crystal	space group	system	experimental value	method	average volume per atom [A^3/atom]
cubic barium difluoride	Fm-3m, cubic	under 7.5 GPa	BaF2 (Fm-3m) at ambient pressure: volume = 19.86 Å³/atom (diffraction)	DFT (PBEsol)	17.7